Simulation summary

- Sr2CaAg6, (10-10) film, about 7 Å thick ({11-20} on the underlying hexagonal axes), with Cu for the outermost Ag: GAM (remark: doubtful: the k-mesh, or the interpolation on it, may be too coarse) work function 3.28 eV
- ScSe(100)/MgO(100) interface: r2SCAN+rVV10 shortest distance across 3.11 Å, interface dipole 0.125 eV
- CuInS2 (space group Pna21): r2SCAN + SOC (remark: The undoped crystal's own electrons and holes change the coefficient by 10 μV/K or more up to 10¹⁹ per cm³ at 600 K and up to 10²⁰ at 900 K, and the second set's often at heavier doping and lower temperature too. Those values, of which some even have their sign reversed, hang on the gap, and on giving electrons and holes the same relaxation time. r2SCAN usually makes a gap too narrow. HSE06 gives these bands a gap of 1.21 eV) undoped conductivity over relaxation time (c, 300 K) 0.0011 ×10¹⁸ per Ω m s, undoped conductivity over relaxation time (c, 600 K) 0.13 ×10¹⁸ per Ω m s, undoped conductivity over relaxation time (c, 900 K) 0.79 ×10¹⁸ per Ω m s
- thallium thorium fluoride (Tl3ThF7) (space group Cmcm): r²SCAN electron density of states mass 0.73 m_e, effective density of conduction states at 300 K 1.6e+19 per cm³, distance to the next conduction band 0.40 eV, hole mass 1.2 m_e, hole density of states mass 4.1 m_e, effective density of valence states at 300 K 2e+20 per cm³
- AlB2-type HfB2, electrons in the conduction band: HSE06 + SOC Seebeck coefficient at 600 K (doping 1e+18 per cm³) -20 μV/K, Seebeck coefficient at 600 K (doping 1e+19 per cm³) -20 μV/K, Seebeck coefficient at 600 K (doping 1e+20 per cm³) -19 μV/K, Seebeck coefficient at 600 K (doping 1e+21 per cm³) -16 μV/K
- CaP (space group P-62m): r²SCAN strongest Raman line 385 cm-1, strongest Raman line percent of area 67, strongest Raman line efficiency 3800 ×10⁻⁹ per cm per sr, total Raman efficiency 5700 ×10⁻⁹ per cm per sr, mean electronic permittivity 7.27
- LiGd2FeO6 (space group R-3): r2SCAN+U volume 10.6 Å³/atom
- Ra$_{2}$In$_{2}$O$_{5}$ (space group Ima2), dysprosium substituting for indium, 4a (0, 0, 0.5): r2SCAN with HSE06 band edges (remark: Its formation energy is below zero at every Fermi level, so either the crystal takes up this defect in bulk, or a competing phase that would limit it isn't listed; 4f levels left out) transition level above valence band (+1/0) 0.13 eV, transition level below conduction band (+1/0) 1.76 eV
- potassium bismuth uranium oxide (K2BiUO6) (space group P4/m): r²SCAN mean Bader charge (K) 0.86 e, mean Bader charge (Bi) 2.32 e, mean Bader charge (U) 2.98 e, mean Bader charge (O) -1.17 e
- RbC4N5 (space group P21/c): r²SCAN distance to the next valence band 0.00 eV
- Y2ZnS4 (space group Pnma), interstitial H: r2SCAN with HSE06 band edges (remark: further charges may be stable) transition level above valence band (+1/-1) 2.06 eV, transition level below conduction band (+1/-1) 1.32 eV
- yttrium zirconium nitride (Y3Zr2N4) (space group C2/m): r²SCAN volume 15.3 Å³/atom
- La2Fe2O3S2 (space group I4/mmm): r2SCAN+rVV10 density of states within about 0.2 eV of the Fermi level 0.249 states/eV per atom, spin polarisation near the Fermi level -99.19 %, largest spin moment on one atom 3.430 μB; vs measured: ordered moment = 3.3 μB (anti-Sr2MnO2Mn2Sb2 type, tetragonal, for Fe, 1.8 K, neutron powder diffraction)
- strontium magnesium fluoride (SrMg2F6) (space group P-31m): r²SCAN rms displacement at 298 K (Sr, c) 0.080 Å, rms displacement at 298 K (Sr, perpendicular to c) 0.100 Å, rms displacement at 298 K (Mg, c) 0.101 Å, rms displacement at 298 K (Mg, perpendicular to c) 0.086 Å, rms displacement at 298 K (F, c) 0.121 Å, rms displacement at 298 K (F, perpendicular to c) 0.113 Å
- C11H19N3O3 (space group P1): r2SCAN+rVV10 electrons per atom (filled shells, C 2p) 2.7, band centre from the valence band top (filled shells, C 2p) -4.78 eV, electrons per atom (filled shells, H 1s) 0.7, band centre from the valence band top (filled shells, H 1s) -5.08 eV, electrons per atom (filled shells, O 2p) 4.7, band centre from the valence band top (filled shells, O 2p) -2.88 eV
- potassium palladium oxide (KPd2O3) (space group R-3m): HSE06 with spin-orbit coupling where it matters, averaged at 300 K, over all directions mean hole mass in HSE06 1.46 mₑ
- Zr2Sn3S7Se3 (space group P3m1): r2SCAN+D3(BJ) (remark: without LO-TO splitting) highest zone-center phonon frequency 353 cm-1
- zirconium nickel silicide (ZrNi3Si2) (space group C2/m): r²SCAN formation energy -0.77 eV/atom
- rubidium actinium plutonium sulfide (Rb3Ac3PuS8) (space group R-3m): r2SCAN+rVV10 mean Bader basin volume (Rb) 29.0 Å³, mean Bader basin volume (Ac) 25.5 Å³, mean Bader basin volume (Pu) 19.3 Å³, mean Bader basin volume (S) 36.5 Å³
- Pb4O(BO3)(PO4) (space group P21/c), N_O, site 4e at 0.21 0.72 0.16: HSE transition level above valence band (+3/+1) 0.97 eV, transition level below conduction band (+3/+1) 2.94 eV, transition level above valence band (+1/0) 1.10 eV, transition level below conduction band (+1/0) 2.82 eV, transition level above valence band (0/-1) 1.19 eV, transition level below conduction band (0/-1) 2.72 eV
- CaIrF6 (space group R-3): r2SCAN shifted to the HSE06 gap calculated onset above band gap 0.10 eV, onset of direct absorption at 10 per μm 2.32 eV, direct absorption at 589 nm 0.00 per μm, efficiency of an ideal solar cell 0.5 μm thick by direct absorption 5.0 %
- ZnAl2O4 spinel, V_Al: r2SCAN with HSE06 band edges zero phonon line (electron capture at charge -2) 3.01 eV, mean phonon energy (electron capture at charge -2) 72 meV, emission peak if radiative (electron capture at charge -2) 1.93 eV
- magnesium titanium nitride (MgTi3N) (space group Cmcm): r²SCAN resistivity times mean free path along worst axis 33.1 ×10⁻¹⁶ Ω m²
- α-MoO3 (space group Pnma): HSE calculated least direct gap 4.24 eV; vs measured: MoO3 (orthorhombic alpha-MoO3, Pnma): smallest direct gap = 3.2 eV (nanostructure, diffuse reflectance spectroscopy)
- bismuth copper fluoride (BiCuF5) (space group C2/c): r2SCAN+U electrons per atom (filled shells, Bi 6s) 1.9, band centre from the valence band top (filled shells, Bi 6s) -7.17 eV, electrons per atom (filled shells, Bi 6p) 0.9, band centre from the valence band top (filled shells, Bi 6p) -4.23 eV, electrons per atom (filled shells, Cu 3d) 9.1, band centre from the valence band top (filled shells, Cu 3d) -2.77 eV
- Li4Ti9O20 (space group I41/a): r2SCAN+U formation energy -3.10 eV/atom
- rubidium sodium holmium fluoride (Rb2NaHoF6) (space group I4/m), hole transport: r2SCAN + SOC (remark: The holes are so heavy that they may hop rather than move in bands, which the calculation assumes) Seebeck coefficient at 900 K (doping 1e+18 per cm³) 924 μV/K, Seebeck coefficient at 900 K (doping 1e+19 per cm³) 726 μV/K, Seebeck coefficient at 900 K (doping 1e+20 per cm³) 527 μV/K, Seebeck coefficient at 900 K (doping 1e+21 per cm³) 329 μV/K
- Rb4AgBr5 (space group I4): r2SCAN+rVV10 energy above hull 54 meV/atom, cohesive energy 3.02 eV/atom, density 3.87 g/cm³
- magnesium nickel phosphide (Mg2Ni3P) (space group R-3m): r²SCAN electron phonon coupling lambda 0.34, three lowest branches share of lambda 22 %, superconducting temperature 0.00 K, superconducting temperature anisotropic 0.34 K, Sommerfeld coefficient with phonon enhancement 9.8 mJ/(K² mol of formula units), states of both spins at Fermi level 0.52 per eV per atom
- Ce2Pd2In (space group P4/mbm): r²SCAN mean Bader charge (Ce) 1.42 e, mean Bader charge (Pd) -1.18 e, mean Bader charge (In) -0.47 e
- thorium bismuth nitride (Th3Bi2N2) (space group C2/m): r2SCAN+rVV10 permittivity at 633 nm (ε1) 15, permittivity at 633 nm (ε2) 11
- SiOS (space group I212121): HSE calculated least direct gap 4.72 eV